AgAl in P6$_{3}$/mmc, No. 194 by PET-OMAD-S (machine-learned potential) -> lowest zone-center optical phonon frequency (negative if imaginary) 48.37 cm^-1, orientation-averaged linear thermal expansion coefficient α$_{L}$(300 K) 4.517 ×10⁻⁶ K⁻¹, α$_{⊥c}$(300 K) 4.315 ×10⁻⁶ K⁻¹, α$_{c}$ at 300 K 4.921 ×10⁻⁶ K⁻¹, average Grüneisen parameter at 300 K 0.627, C$_{p}$ at 300 K 47.18 J/(mol K)
LuBSe$_{3}$ in R$\bar{3}$c, No. 167 by PET-OMAD-S (machine-learned potential) -> lowest zone-center optical phonon frequency (negative if imaginary) 26.36 cm^-1, orientation-averaged linear thermal expansion coefficient α$_{L}$(300 K) 14.88 ×10⁻⁶ K⁻¹, average Grüneisen parameter at 300 K 1.586, C$_{p}$ at 300 K 111.80 J/(mol K), 298.15 K entropy 185.65 J/(mol K)
C15 LaPt2 in Fd-3m by GGA-PBEsol -> lowest zone-center optical phonon frequency (negative if imaginary) 59.01 cm^-1, orientation-averaged linear thermal expansion coefficient α$_{L}$(300 K) 10.31 ×10⁻⁶ K⁻¹, average Grüneisen parameter at 300 K 2.421, C$_{p}$ at 300 K 75.54 J/(mol K), 298.15 K entropy 132.00 J/(mol K)
antifluorite beryllium carbide (Be2C) by PET-OMAD-S (machine-learned potential) -> lowest zone-center optical phonon frequency (negative if imaginary) 653.6 cm^-1, orientation-averaged linear thermal expansion coefficient α$_{L}$(300 K) 7.111 ×10⁻⁶ K⁻¹, average Grüneisen parameter at 300 K 1.307, C$_{p}$ at 300 K 38.79 J/(mol K), 298.15 K entropy 19.278 J/(mol K) [experimental value: linear thermal expansion coefficient 10.4 10⁻⁶/K (ceramic, 298 to 1073 K, hot-pressed or sintered), heat capacity 41.97 J/(mol K) (CaF2 type), standard entropy 16.3 J/(mol K) (298 K)]
Al$_{2}$PSb in R3m, No. 160 by GGA-PBEsol -> lowest zone-center optical phonon frequency (negative if imaginary) 69.69 cm^-1, orientation-averaged linear thermal expansion coefficient α$_{L}$(300 K) 4.037 ×10⁻⁶ K⁻¹, average Grüneisen parameter at 300 K 0.536, C$_{p}$ at 300 K 87.88 J/(mol K), 298.15 K entropy 109.28 J/(mol K)
ε-TiH2 in I4/mmm, at 3 GPa by GGA-PBEsol -> lowest zone-center optical phonon frequency (negative if imaginary) 1174 cm^-1, orientation-averaged linear thermal expansion coefficient α$_{L}$(300 K) 4.926 ×10⁻⁶ K⁻¹, average Grüneisen parameter at 300 K 1.078, C$_{p}$ at 300 K 27.231 J/(mol K), 298.15 K entropy 26.451 J/(mol K) [experimental value: TiH2 (Fm-3m) at ambient pressure: linear thermal expansion coefficient 12.53 10⁻⁶/K (powder, 303 to 673 K, in-situ EXAFS); TiH2 (I4/mmm) at ambient pressure: heat capacity 30.3 J/(mol K) (298.15 K), standard entropy 29.7 J/(mol K) (298.15 K)]
RuIr in P-3m1 by GGA-PBEsol -> lowest zone-center optical phonon frequency (negative if imaginary) 101.0 cm^-1, orientation-averaged linear thermal expansion coefficient α$_{L}$(300 K) 5.813 ×10⁻⁶ K⁻¹, α$_{⊥c}$(300 K) 5.168 ×10⁻⁶ K⁻¹, α$_{c}$ at 300 K 7.103 ×10⁻⁶ K⁻¹, average Grüneisen parameter at 300 K 2.229, C$_{p}$ at 300 K 48.50 J/(mol K)
cubic cadmium fluoride (CdF2) by GGA-PBEsol -> lowest zone-center optical phonon frequency (negative if imaginary) 223.3 cm^-1, orientation-averaged linear thermal expansion coefficient α$_{L}$(300 K) 18.13 ×10⁻⁶ K⁻¹, average Grüneisen parameter at 300 K 2.104, C$_{p}$ at 300 K 69.51 J/(mol K), 298.15 K entropy 83.37 J/(mol K) [experimental value: linear thermal expansion coefficient 22 10⁻⁶/K (fluorite, single crystal, 295 K), Grüneisen parameter 2.45, heat capacity 66.9 J/(mol K) (298.15 K), standard entropy 77.4 J/(mol K) (single crystal, 298 K)]
YZnPb in F$\bar{4}$3m, No. 216 by PET-OMAD-S (machine-learned potential) -> lowest zone-center optical phonon frequency (negative if imaginary) 112.2 cm^-1, orientation-averaged linear thermal expansion coefficient α$_{L}$(300 K) 31.45 ×10⁻⁶ K⁻¹, average Grüneisen parameter at 300 K 3.140, C$_{p}$ at 300 K 79.44 J/(mol K), 298.15 K entropy 140.16 J/(mol K)
AlBAs2 in P-4m2 by PET-OMAD-S (machine-learned potential) -> lowest zone-center optical phonon frequency (negative if imaginary) 111.2 cm^-1, orientation-averaged linear thermal expansion coefficient α$_{L}$(300 K) 4.023 ×10⁻⁶ K⁻¹, α$_{⊥c}$(300 K) 1.421 ×10⁻⁶ K⁻¹, α$_{c}$ at 300 K 9.227 ×10⁻⁶ K⁻¹, average Grüneisen parameter at 300 K 0.577, C$_{p}$ at 300 K 82.32 J/(mol K)
D022 vanadium trialuminide (VAl3) by GGA-PBEsol -> lowest zone-center optical phonon frequency (negative if imaginary) 221.2 cm^-1, orientation-averaged linear thermal expansion coefficient α$_{L}$(300 K) 10.05 ×10⁻⁶ K⁻¹, α$_{⊥c}$(300 K) 9.683 ×10⁻⁶ K⁻¹, α$_{c}$ at 300 K 10.78 ×10⁻⁶ K⁻¹, average Grüneisen parameter at 300 K 1.542, C$_{p}$ at 300 K 87.64 J/(mol K)
sudburyite (palladium antimonide) (PdSb) by GGA-PBEsol -> lowest zone-center optical phonon frequency (negative if imaginary) 85.07 cm^-1, orientation-averaged linear thermal expansion coefficient α$_{L}$(300 K) 11.54 ×10⁻⁶ K⁻¹, α$_{⊥c}$(300 K) 11.79 ×10⁻⁶ K⁻¹, α$_{c}$ at 300 K 11.03 ×10⁻⁶ K⁻¹, average Grüneisen parameter at 300 K 2.092, C$_{p}$ at 300 K 50.14 J/(mol K)
In$_{2}$AlN$_{3}$ in P3m1, No. 156 by PET-OMAD-S (machine-learned potential) -> lowest zone-center optical phonon frequency (negative if imaginary) 69.24 cm^-1, orientation-averaged linear thermal expansion coefficient α$_{L}$(300 K) 3.892 ×10⁻⁶ K⁻¹, α$_{⊥c}$(300 K) 5.110 ×10⁻⁶ K⁻¹, α$_{c}$ at 300 K 1.456 ×10⁻⁶ K⁻¹, average Grüneisen parameter at 300 K 0.774, C$_{p}$ at 300 K 111.42 J/(mol K)
TiAl (titanium aluminide) in I4$_{1}$/amd, No. 141 by GGA-PBEsol -> lowest zone-center optical phonon frequency (negative if imaginary) 201.9 cm^-1, orientation-averaged linear thermal expansion coefficient α$_{L}$(300 K) 9.065 ×10⁻⁶ K⁻¹, α$_{⊥c}$(300 K) 9.298 ×10⁻⁶ K⁻¹, α$_{c}$ at 300 K 8.600 ×10⁻⁶ K⁻¹, average Grüneisen parameter at 300 K 1.369, C$_{p}$ at 300 K 45.54 J/(mol K) [experimental value: TiAl (L1_0, P4/mmm): linear thermal expansion coefficient 11 10⁻⁶/K; TiAl (P4/mmm): heat capacity 49.24 J/(mol K) (298 K); TiAl (γ, P4/mmm): linear thermal expansion coefficient 11 10⁻⁶/K (polycrystal, 300 K)]
ZrPd$_{2}$Si$_{2}$ in I4/mmm, No. 139 by GGA-PBEsol -> lowest zone-center optical phonon frequency (negative if imaginary) 77.57 cm^-1, orientation-averaged linear thermal expansion coefficient α$_{L}$(300 K) 9.337 ×10⁻⁶ K⁻¹, average Grüneisen parameter at 300 K 2.013, C$_{p}$ at 300 K 115.85 J/(mol K), 298.15 K entropy 150.25 J/(mol K)
KZnAs in P63/mmc by GGA-PBEsol -> lowest zone-center optical phonon frequency (negative if imaginary) 45.50 cm^-1, orientation-averaged linear thermal expansion coefficient α$_{L}$(300 K) 21.06 ×10⁻⁶ K⁻¹, α$_{⊥c}$(300 K) 8.688 ×10⁻⁶ K⁻¹, α$_{c}$ at 300 K 45.79 ×10⁻⁶ K⁻¹, average Grüneisen parameter at 300 K 1.255, C$_{p}$ at 300 K 73.59 J/(mol K)